Simulation summary

Mg2SeTe (space group I-42d, #122) ((100) in-plane biaxial strain of +1.5%, no out-of-plane cell relaxation) was studied in HSE03, where its calculated E_g equals 2.9 eV.
As3B2Ga (space group P3m1, #156) was studied in hybrid DFT (HSE06), where its calculated E_g equals 0.7 eV.
In2CrF5 (space group P-1) was studied in r²SCAN+U, where its hull distance equals 9 meV/atom and its density ρ equals 4.73 g/cm^3.
Within DFT (r2SCAN), O6PbSrTe (space group P-31c, #163) is found to have a principal EFG component V_zz at the Te site of 2.34 ×10²¹ V/m², an EFG asymmetry parameter η at the Te site of 0.00, a principal EFG component V_zz at the O site of 10.2 ×10²¹ V/m², an EFG asymmetry parameter η at the O site of 0.97, an unsigned quadrupole coupling constant (QCC) of O of 6.32 MHz and a position of the highest-frequency peak in the oxygen NQR spectrum of 1.68 MHz.
Measurements on CsErCdTe3 (Cmcm) find a volume of 36.59 Å³/atom (293 K, diffraction). Within r²SCAN+rVV10, CsErCdTe3 (cesium erbium cadmium telluride) (space group Cmcm, #63) is found to have an atomic volume of 37 A^3/atom.
Ba3Ru2O9 (space group R-3c) was studied in DFT (r2SCAN), where its atomic volume equals 14 A^3/atom.
Within DFT (r2SCAN), U3Pd3Sb4 (space group I-43d) is found to have a B/G of 2.12, a longitudinal sound velocity v_L of 3.78 km/s, a transverse acoustic velocity of 2.03 km/s, a Debye-averaged speed of sound of 2.27 km/s, a Debye temp. of 236 K and a minimum lattice thermal conductivity κ_min of 0.53 W/m·K.
chalcopyrite silver indium sulfide (space group I-42d, #122) (+2% [100] uniaxial strain) was studied in HISS (remark: without LO-TO splitting), where its ω_max(Γ) equals 348 1/cm.
Within r²SCAN with HSE06 band edges, the H interstitial in BaNaO9P3 (space group P2_12_12_1, #19) is found to have a (+/-) charge transition level above the VBM of 3.97 eV and a (+/-) charge transition level below the CBM of 3.48 eV.
Within DFT (r2SCAN), CuO2P (space group I-42d, #122) is found to have an atomic volume of 12 A^3/atom.
Sc3IrGa3Sn2 (space group P-62m) was studied in DFT (r2SCAN), where its R(450 nm) equals 56 %, its R(550 nm) equals 48 %, its R(633 nm) equals 51 % and its R(650 nm) equals 51 %.
Sc7Al3 (space group Immm) was studied in DFT (r2SCAN), where its magnetic moment per atom equals 0.3 μB/atom.
Na2BeSnS4 (sodium beryllium tin sulfide) (space group I-4, #82) was studied in DFT (r2SCAN), where its magnetic moment per atom equals 0.0 μB/atom.
Holes in GeP3 (germanium triphosphide) (space group R-3m, #166) was studied in HSE06+SOC, where its Seebeck coefficient (1e+18 cm⁻³ doping, 600 K) equals 5 μV K⁻¹, its Seebeck coefficient (1e+19 cm⁻³ doping, 600 K) equals 5 μV K⁻¹, its Seebeck coefficient (1e+20 cm⁻³ doping, 600 K) equals 5 μV K⁻¹ and its Seebeck coefficient (1e+21 cm⁻³ doping, 600 K) equals 4 μV K⁻¹.
Within DFT (r2SCAN), Ni2SeTeY7 (space group Imm2, #44) (-0.5% [001] uniaxial strain) is found to have a maximum first-shell bond length around selenium of 3.177 Å and a mean lateral strain ε_lat of 0.135 %.
In3GaO6 (indium gallium oxide) (space group Ia-3, #206) was studied in DFT (r2SCAN) (remark: without LO-TO splitting), where its ω_max(Γ) equals 642 1/cm.
Within hybrid DFT (HSE06), the (10-10) facet of La6In2Sb (lanthanum indium antimonide) (space group P-62m, #189) (15.1 Å thick) is found to have an average DOS within approximately ±0.2 eV of the Fermi level of 1.180 states/eV per atom.
Within r²SCAN+rVV10 shifted to the HSE06 gap, AgAsCl6K2 (space group R-3, #148) is found to have a calculated offset of the absorption onset above the band gap of 0.92 eV, an energy at which direct absorption first reaches 10 per micrometre of 3.39 eV, a direct absorption coefficient at 589 nm of 0.00 per μm and an ideal solar cell efficiency for a 0.5 μm thick absorber with direct absorption only of 1.3 %.
Within DFT (r2SCAN), NbNi12Zn3 (space group P4/mmm) is found to have a slope of ln(magnetic moment) vs. ln(volume) of 0.88 and a hydrostatic bulk modulus of 201 GPa.
MgMnN2 (magnesium manganese nitride) (space group R-3m, #166) (600 K) was studied in DFT (r2SCAN), where its median mean free path Λ of thermal energy carriers equals 15 nm, its median v_g (heat carriers) equals 4.8 km/s and its median τ_ph (heat carriers) equals 3.0 ps.
Within r²SCAN+U, FeAs3O9 (space group Cc) (at 600 K) is found to have an a-axis lattice thermal conductivity of a single 100 nm grain of 1.4 W/m·K, a lattice thermal conductivity κ_L of an individual 100 nm crystallite along the b axis of 1.3 W/m·K and a lattice contribution to the thermal conductivity along c within one grain of size 100 nm of 1.2 W/m·K.
B2 CdGd was studied in DFT (r2SCAN), where its ε_2 at 0.5 eV excluding the intraband (Drude) term equals 31, its ε_2 at 0.75 eV excluding the intraband (Drude) term equals 37, its ε_2 at 1 eV excluding the intraband (Drude) term equals 29, its ε_2 at 1.25 eV excluding the intraband (Drude) term equals 23, its ε_2 at 1.5 eV excluding the intraband (Drude) term equals 18 and its ε_2 at 2 eV excluding the intraband (Drude) term equals 17.
Within DFT (r2SCAN), intermetallic Ti11Rh4Zn9 (space group Cmmm, #65) is found to have a density of electronic states at ε_F of 0.51 per eV per atom.
Within r²SCAN+U, Ruddlesden–Popper FFeO3Sr2 is found to have a shear modulus of 51.3 GPa, a Young modulus of 133 GPa, a Poisson's ratio of 0.30, a density ρ of 5.04 g/cm^3, a hydrostatic bulk modulus of 109 GPa and a universal anisotropic index of 0.31.
P4S9 (tetraphosphorus nonasulfide) (space group P2_1/c, #14) (-1% [100] uniaxial strain) was studied in r²SCAN+D3(BJ) (remark: doubtful: the k-points may have missed a band edge, or a crossing of bands), where its average electron effective mass equals 1.40 m_e.
intermetallic Y3CoPd (space group P2_1/m, #11) was studied in DFT (r2SCAN), where its incompressibility equals 58 GPa.
The (112) surface of DyAgSe2 (space group I41md) was studied in DFT (r2SCAN), where its surface formation energy equals 0.5 J m⁻².
Within DFT (PBEsol), hexagonal WC (space group P-6m2) (+1.5% biaxial strain in the (11-20) plane) (remark: without LO-TO splitting) is found to have an ω_max(Γ) of 603 1/cm.
Within r²SCAN+SOC, holes in Bi3InSe6 (bismuth indium selenide) (space group R3m, #160) (remark: The undoped crystal's own electrons and holes change the coefficient by 10 μV/K or more up to 10¹⁸ per cm³ at 300 K, up to 10¹⁹ at 600 K and up to 10²⁰ at 900 K, and the second set's often at heavier doping and lower temperature too. Those values, of which some even have their sign reversed, hang on the gap, and on giving electrons and holes the same relaxation time. r2SCAN usually makes a gap too narrow. HSE06 gives these bands a gap of 0.29 eV) is found to have a Seebeck coefficient (1e+18 cm⁻³ doping, 300 K) of 332 μV K⁻¹, a Seebeck coefficient (1e+19 cm⁻³ doping, 300 K) of 172 μV K⁻¹, a Seebeck coefficient (1e+20 cm⁻³ doping, 300 K) of 68 μV K⁻¹ and a Seebeck coefficient (1e+21 cm⁻³ doping, 300 K) of 67 μV K⁻¹.
Within r²SCAN+SOC, electrons in O14Rb2Te2U3 (space group P-1, #2) (remark: The electrons are so heavy that they may hop rather than move in bands, which the calculation assumes) is found to have a maximum power factor per unit relaxation time (PF/τ) at 300 K of 2.3 ×10¹⁰ W/(m K² s), a maximum power factor per unit relaxation time (PF/τ) at 600 K of 2.6 ×10¹⁰ W/(m K² s) and a maximum power factor per unit relaxation time (PF/τ) at 900 K of 2.4 ×10¹⁰ W/(m K² s).
Ag2GeSiSr (space group I4mm, #107) was studied in DFT (PBEsol), where its lowest ω_opt(Γ) (< 0 if imaginary) equals 75.58 1/cm, its phonon-limited in-plane resistivity ρ_ab at 300 K equals 14.05 uOhm cm, its c-axis resistivity due to electron-phonon scattering at 300 K equals 8.773 uOhm cm, its electron-phonon coupling strength λ equals 0.316 and its mean free path of electrons at 300 K equals 13.17 nm.
Within hybrid DFT (HSE06), BaNbF6 (barium niobium fluoride) (space group C2/m, #12) is found to have a size of the largest magnetic moment inside any niobium atomic sphere of 0.49 Bohr magnetons.